Computed values

Co21Al2B6 (Fm-3m)
functional: r²SCAN
site moments (Al): -0.06 μB
site moments (B): -0.10 μB

Mn3Ga (Fm-3m)
functional: r²SCAN
unscreened plasma energy of free electrons: 4.39 eV
lowest plasmon: 14.69 eV
sunlight absorbed by an opaque piece: 51 %
daylight through a 10 nm film: 42 %
mean interband ε2 from 800 to 2500 nm: 19

Rb4ZnSb2 (R-3m)
functional: r2SCAN+rVV10
vibrational free energy (50 K): 11 meV/atom
vibrational free energy (100 K): 0.0 meV/atom
vibrational free energy (200 K): -39 meV/atom
vibrational free energy (298 K): -89 meV/atom
vibrational free energy (600 K): -289 meV/atom
vibrational free energy (1000 K): -614 meV/atom

CaAs2 (Cmcm)
functional: r²SCAN
resistivity times mean free path along worst axis: 282 ×10⁻¹⁶ Ω m²

WMoS4 (Amm2)
functional: HSE
theoretical least direct gap: 2.14 eV
theoretical band gap with spin-orbit coupling: 1.50 eV
theoretical least direct gap with spin-orbit coupling: 1.95 eV
measured: WMoS4 (alloy, P63/mmc): smallest direct gap 1.85 eV (photoluminescence), band gap 1.4 eV (photoluminescence at ambient conditions)

La4Pd3Ge (Pmm2)
functional: r²SCAN
elastic constant (C44): 24.5 GPa
elastic constant (C55): 13.7 GPa
elastic constant (C66): 27.9 GPa

Ca3B2N4 (Pnnm), C_N center, Wyckoff position 4g (0.08, 0.75, 0)
functional: r2SCAN with HSE06 band edges
emission width at 300 K (electron capture at charge 0): 0.59 eV

In4GaSb2As3 (Cm), under biaxial strain of -1% in the (100) plane
functional: GGA-PBEsol
volume: 28.9 Å³ per atom